compound, space group, case, method, result, experiment
Pd1 Zr1, No. 63, -, "BEEF-vdW, with its ensemble's spread", E_form -0.60 eV per atom, "Pd1 Zr1 (Cm): formation enthalpy = -122.6 kJ/mol, or -0.6353 eV/atom (high-temperature mixing calorimetry at 1400 K)"
Hg3 Mg1 Te4, No. 215, "temperature: 600, bands: hse06, carriers: holes, doping: 19", strained cells' stresses (r2SCAN+rVV10), longitudinal modulus M passed to AMSET 59 GPa, -
Ga1 Nb1 O6 Sr2, No. 87, gallium-on-strontium antisite, r2SCAN with HSE06 band edges, "spectral width of the emission at T = 300 K (h⁺ capture, initial q = -1) 0.74 eV", -
natisite-type Li2TiSiO5, -, -, r2SCAN+U, shear modulus 69 GPa; elastic modulus (E) 171 GPa, -
Hf1 Si2 Ti3, No. 164, -, PBEsol, softest optical mode frequency at q = 0 (negative if unstable) 145.1 1/cm, -
trigonal SnSe2 (0001) on a rhombohedral Ba3As2O8 (0001) substrate, -, -, r2SCAN+rVV10, ideal work of separation 0.26 J/m²; shortest interatomic distance across the interface 3.46 Å; interface dipole (ID) 0.59 eV, -
La1 Sc1 Se6 Y2, No. 146, p-type carriers, HSE06 + SOC, highest power factor normalised by the relaxation time at 300 K 5.5 ×10¹⁰ W/(m K² s); highest power factor normalised by the relaxation time at 600 K 16 ×10¹⁰ W/(m K² s); highest power factor normalised by the relaxation time at 900 K 24 ×10¹⁰ W/(m K² s), -
CaNi2Ga, Pmma, -, r2SCAN, shear modulus 43 GPa; elastic modulus (E) 107 GPa, -